Computed values

orthorhombic Cr₂Te₂BrCl (space group Pmm2, orthorhombic) was studied in r2SCAN+rVV10, where its F_vib(50 K) equals 28 meV atom⁻¹, its F_vib(100 K) equals 23 meV atom⁻¹, its F_vib(200 K) equals 2 meV atom⁻¹, its F_vib(298 K) equals -31 meV atom⁻¹, its F_vib(600 K) equals -173 meV atom⁻¹ and its F_vib(1000 K) equals -422 meV atom⁻¹. Within r2SCAN, orthorhombic ruthenium oxide RuO₂ (space group Pbcn, orthorhombic) is found to have a normalized volume derivative of the magnetic moment, (V/M)(dM/dV) of 1.55 and an incompressibility K of 245 GPa. In the lab, RuO2 (rutile, P42/mnm) shows a bulk modulus of 270 GPa (isothermal). Within r2SCAN, the (103) surface of ScZrTi2As2 (space group I4mm) (ending in Ti over As and Sc) is found to have an electron work function of 3.68 eV. tetragonal La-Mn-Ni compound La₂MnNi₉ (space group P4/mmm, tetragonal) was studied in r2SCAN, where its site-projected magnetic moment of La equals -0.04 μB and its site-projected magnetic moment of Mn equals 3.69 μB. tetragonal TbSF (space group P4/nmm, tetragonal) was studied in r2SCAN with spin–orbit coupling, where its Seebeck coefficient along a at zero doping and T = 900 K equals -396 μV K⁻¹ and its intrinsic Seebeck coefficient along the c axis at 900 K equals -720 μV K⁻¹. Y on Ca's site next to Y on Ca's site in CaF2 (space group Fm-3m) was studied in PBE0 (remark: the host may rearrange around Y_Ca–Y_Ca(0); the host may rearrange around Y_Ca(-1)), where its pairing energy (Y_Ca (q = -1) + Y_Ca (q = +1) → (Y_Ca-Y_Ca) (q = 0), positive if bound) equals 0.96 eV. Within r2SCAN+rVV10, triclinic C₂₄H₃₆N₂O₄S₂ (space group P1̄, triclinic) is found to have a principal component of the electric field gradient at the nitrogen site of -11.4 ×10²¹ V/m², a N-site field-gradient asymmetry parameter of 0.14, a modulus of the nitrogen nuclear quadrupole coupling e²Qq/h of 5.61 MHz, a N NQR frequency ν_NQR (highest line) of 4.40 MHz, a principal component of the electric field gradient at the sulfur site of 3.51 ×10²¹ V/m² and a S-site field-gradient asymmetry parameter of 0.09. Within r2SCAN+U, K2MoF6 (space group P-3m1) is found to have a saturation magnetisation μ_0M_s of 0.17 T. orthorhombic InS (space group Pnnm) was studied in HSEsol, of the electrons alone, at long wavelengths, where its linear birefringence equals 0.391 and its refractive index equals 2.808. Within PBEsol+DMFT, trigonal ordered MnSe₀.₁₂₅Te₀.₈₇₅ (space group P3m1, trigonal) (with the lattice vectors of Zn₈SeTe₇) is found to have a largest lasting magnetic moment of any d shell in the paramagnetic regime of 4.779 μB and a largest instantaneous d-shell magnetic moment of 4.802 μB. Within r2SCAN, orthorhombic Y-Rh-Au compound Y₂RhAu (space group Amm2, orthorhombic) is found to have an elastic modulus c11 of 129 GPa, an elastic modulus c12 of 86.7 GPa, an elastic modulus c13 of 89.3 GPa, an elastic modulus c22 of 114 GPa, an elastic modulus c23 of 63.1 GPa and an elastic modulus c33 of 155 GPa. tetragonal strontium iridium bismuth nitride Sr₂IrBiN (space group P4/mmm, tetragonal) was studied in r2SCAN+rVV10, where its unscreened free-carrier plasma energy ħω_p equals 4.99 eV, its minimum unscreened plasma energy over polarizations equals 2.26 eV, its lowest volume plasmon energy E_p equals 8.19 eV, its Q_LSP (−ε′/ε″) at 633 nm equals 0.27 and its solar absorptance α_s (opaque) equals 49 %. C13H11Br2N2Sb (space group Cm) (at 8 GPa) was studied in r2SCAN+D3(BJ), where its mean electronic dielectric constant ε_∞ equals 4.640 and its orientationally averaged refractive index in the long-wavelength limit equals 2.154. Within DD-r2SCANH, hexagonal magnesium sulfide MgS (space group P6₃mc, hexagonal) (initial space group P63mc) is found to have a computed E_g^dir of 5.708 eV. Within r2SCAN+rVV10, orthorhombic (O₂)ZrF₅ (space group Cmmm, orthorhombic) is found to have an E_above_hull of 67 meV atom⁻¹, an atomization energy per atom of 4.54 eV/atom and a density ρ of 3.26 g/cc. Within r2SCAN, ZrPtP (space group P-6m2) is found to have a partial DOS of Zr 4d states at E_F per eV and Zr atom of 1.23, a partial DOS of Pt 5d states at E_F per eV and Pt atom of 0.22 and a partial DOS of P 3p states at E_F per eV and P atom of 0.084. The fluorine–titanium complex (Fᵢ–Ti_Hf) in monoclinic HfO₂ (space group P2₁/c, monoclinic) was studied in HSE06 (remark: the host may rearrange around Ti_Hf–F_i(0); Ti_Hf–F_i can rearrange into a lower defect; the host may rearrange around F_i(0); F_i can rearrange into a lower defect), where its pairing energy (neutral pair from neutral constituents, positive if bound) equals 0.23 eV. Within r2SCAN+rVV10, cubic Ir₃Ge₇ (110)/tetragonal TaAs (001) is found to have a shortest interatomic distance across the interface of 2.55 Å. tetragonal lanthanum cobalt tin silicide LaCo₂SnSi (space group I4mm, tetragonal) (with the lattice vectors of LaCo₂SiGe) was studied in PBEsol, where its lowest zone-centre optic mode frequency (negative when imaginary) equals 149.7 cm^-1. alpha-BiI was studied in r2SCAN+rVV10, where its mean atomic volume equals 40.3 Å^3/atom. In the lab, it shows a volume of 39.31 Å³/atom (diffraction). Within r2SCAN, tetragonal Pd-Cu-Ag compound Pd₅CuAg₂ (space group I4/mmm, tetragonal) is found to have a mean imaginary part of the interband dielectric function from 800 to 2500 nm of 33. Within HSE06, cubic magnesium nitride Mg₃N₂ (space group Ia3̄, cubic) is found to have a computed largest gap near E_F of 2.790 eV and a computed energy gap between occupied and unoccupied states of 2.790 eV. As measured, it has a band gap of 2.8 eV (anti-bixbyite). orthorhombic barium yttrium sulfide BaY₂S₄ (space group Cmcm, orthorhombic) was studied in r2SCAN+rVV10, where its average Bader volume per Ba atom equals 25.7 Å^3, its average Bader volume per Y atom equals 14.5 Å^3 and its average Bader volume per S atom equals 31.2 Å^3. Within PBEsol, B19 MoRh is found to have a lowest zone-centre optic mode frequency (negative when imaginary) of 82.27 cm^-1.